{"formula": "strontium hydride chloride", "sg": "P4/nmm", "xc": "r2SCAN+rVV10", "volume [Å³ per atom]": 19, "measured": "volume = 19.55 Å³/atom (diffraction)"}
{"formula": "GeW2O7", "sg": "P4/nmm", "xc": "r2SCAN+U+rVV10", "volume [Å³ per atom]": 17}
{"formula": "ordered Sn0.5Ge0.5Se0.5Te0.5", "sg": "R3m", "case": "+2% biaxial strain in the (10-10) plane", "xc": "DFT (LDA)", "volume [Å³ per atom]": 26}
{"formula": "Al4Ga3As7", "sg": "I-4m2", "xc": "PET-MAD-S 1.6+D3(BJ) (machine-learned potential)", "volume [Å³ per atom]": 23}
{"formula": "Mg2CdZnSe4", "sg": "P-42m", "xc": "PBEsol+U", "volume [Å³ per atom]": 26}
{"formula": "IrCu2Cs2O6", "sg": "R-3m", "xc": "r2SCAN+U", "volume [Å³ per atom]": 17}
{"formula": "orthorhombic potassium cyanide", "sg": "Pmmn", "xc": "vdW-DF3-opt1", "volume [Å³ per atom]": 21}
{"formula": "orthorhombic-I hafnium dioxide", "xc": "DFT-PBEsol", "volume [Å³ per atom]": 11, "measured": "volume = 11.04 Å³/atom (diffraction)"}
{"formula": "Bi2Sr2O2S3", "sg": "C2/m", "xc": "DFT-PBEsol", "volume [Å³ per atom]": 22}
{"formula": "AlPdPtMg", "sg": "F-43m", "xc": "DFT (r2SCAN)", "volume [Å³ per atom]": 15}
{"formula": "yttrium disulfide", "sg": "C2/m", "xc": "r2SCAN+D3(BJ)", "volume [Å³ per atom]": 23}
{"formula": "VWN3", "sg": "R-3", "xc": "r2SCAN+rVV10", "volume [Å³ per atom]": 10}